PET-OMAD-S (machine-learned potential) run on KZnAs (P63/mmc) finished: standard entropy at 298.15 K = 123.42 J/(mol K)
DFT-PBEsol run on Hf2CN (P4/mmm) finished: standard entropy at 298.15 K = 81.60 J/(mol K)
PET-OMAD-S (machine-learned potential) run on PbSnTe2 (R-3m) finished: standard entropy at 298.15 K = 211.60 J/(mol K)
DFT-PBEsol run on rhombohedral Al4C3, at 5 GPa finished: standard entropy at 298.15 K = 84.91 J/(mol K) [measured: Al4C3 (R-3m) at ambient pressure: standard entropy 88.97 J/(mol K) (powder, 298.15 K, third-law integration of adiabatic calorimetry from 18 K)]
PET-OMAD-S (machine-learned potential) run on ScAlN2 (R-3m) finished: standard entropy at 298.15 K = 54.36 J/(mol K)
PET-OMAD-S (machine-learned potential) run on Ga2NAs (P-4m2) finished: standard entropy at 298.15 K = 103.48 J/(mol K)
PET-OMAD-S (machine-learned potential) run on ordered Ti0.5Hf0.5C (P4/mmm) finished: standard entropy at 298.15 K = 34.66 J/(mol K)
PET-OMAD-S (machine-learned potential) run on TiSiSe (P4/nmm) finished: standard entropy at 298.15 K = 74.85 J/(mol K)
PET-OMAD-S (machine-learned potential) run on wurtzite BN, at 4 GPa finished: standard entropy at 298.15 K = 7.184 J/(mol K) [measured: BN (phase not stated) at ambient pressure: standard entropy 14.81 J/(mol K) (298.15 K)]
PET-OMAD-S (machine-learned potential) run on hcp Re (P63/mmc) finished: standard entropy at 298.15 K = 37.79 J/(mol K) [measured: standard entropy 36.86 J/(mol K) (298 K)]
PET-OMAD-S (machine-learned potential) run on hexagonal diamond Si (P63/mmc) finished: standard entropy at 298.15 K = 20.67 J/(mol K) [measured: Si (Fd-3m): standard entropy 18.7 J/(mol K) (298.2 K, heat capacity integration)]
PET-OMAD-S (machine-learned potential) run on hexagonal MoP, at 8 GPa finished: standard entropy at 298.15 K = 39.60 J/(mol K)
DFT-PBEsol run on NaYS2 (R-3m), at 1 GPa finished: standard entropy at 298.15 K = 118.44 J/(mol K)
DFT-PBEsol run on δ′-NbN finished: standard entropy at 298.15 K = 30.76 J/(mol K) [measured: NbN (phase not stated): standard entropy 8.25 cal/(mol K) (298 K)]
DFT-PBEsol run on AlBP2 (R3m) finished: standard entropy at 298.15 K = 65.44 J/(mol K)
PET-OMAD-S (machine-learned potential) run on ordered ZnS0.5Se0.5 (P3m1) finished: standard entropy at 298.15 K = 65.94 J/(mol K)